{"formula": "CoNi2", "sg": "Immm, orthorhombic", "xc": "r²SCAN+SOC", "total spin magnetisation (μ₀M_spin) [T]": 1.18}
{"formula": "eta-W3Co3N", "xc": "r²SCAN+SOC", "orbital moment per W atom (M ∥ a) [μB]": -0.025}
{"formula": "Gd6TcO12", "sg": "R-3, rhombohedral", "xc": "r2SCAN", "volume per atom [Å3/atom]": 14.0}
{"formula": "AuNO2F6", "sg": "P2/m, monoclinic", "xc": "rVV10", "isotropic shear modulus μ (Hill approximation) [GPa]": 6.32, "Hill Young's modulus EH [GPa]": 17.31, "Voigt-Reuss-Hill Poisson ratio ν_VRH": 0.370}
{"formula": "hP12-WB2", "sg": "P6_3/mmc, hexagonal", "xc": "r2SCAN", "shear elastic modulus [GPa]": 239, "modulus of elasticity [GPa]": 581, "Poisson's ratio (μ)": 0.21, "D_calc [g/cm3]": 12.5, "bulk modulus [GPa]": 335, "universal anisotropy factor AU": 0.02, "experiment": "bulk modulus 349 GPa (powder, ultrasonic); WB2 (hexagonal): density 12.75 g/cm³"}
{"formula": "Rb2CaMgF6", "sg": "Fm-3m, cubic", "case": "at p = 4.5 GPa", "xc": "HSE06+BSE", "binding energy E_bind of the lowest momentum-direct exciton [eV]": 1.371, "refractive index n at 589 nm with electron-hole interaction": 1.528}
{"formula": "N", "sg": "C222_1, orthorhombic", "case": "at p = 1 GPa", "xc": "r²SCAN+D3(BJ)", "volume per atom [Å3/atom]": 16.9}
{"formula": "Na2I3BrF2", "sg": "I4mm, tetragonal", "xc": "PBEsol", "average electron effective mass [m0]": 1.01}
{"formula": "CdGa4As4Se", "sg": "R3m, rhombohedral", "case": "+1% [11-20] uniaxial strain", "xc": "CHGNet 0.3.0+D3(BJ) (machine-learned potential)", "volume per atom [Å3/atom]": 23.6}
{"formula": "Na4TlCu3F12", "sg": "Im-3, cubic", "xc": "r²SCAN+U", "number of 2p electrons per fluorine atom in filled states": 5.6, "mean energy of the filled fluorine 2p states measured from the Fermi level [eV]": -2.56}
{"formula": "Cd(BF4)F", "sg": "C2/c, monoclinic", "xc": "r²SCAN shifted to the HSE06 gap", "absorption threshold for vertical transitions at α = 1 μm⁻¹ [eV]": 7.62, "calculated absorption onset relative to the band gap [eV]": 0.95, "absorption threshold for vertical transitions at α = 10 μm⁻¹ [eV]": 8.57, "linear absorption coefficient (direct transitions, 589 nm) [per μm]": 0.00, "η_max of an ideal 0.5 μm thick solar cell (direct transitions only) [%]": 0.0}
{"formula": "La3Al4Si2", "sg": "C2/m", "xc": "r2SCAN", "abs. cross section per particle volume (small sphere in water, 400–700 nm) [μm²/μm³]": 16, "abs. cross section per particle volume (small sphere in water, 700–1350 nm) [μm²/μm³]": 4.4}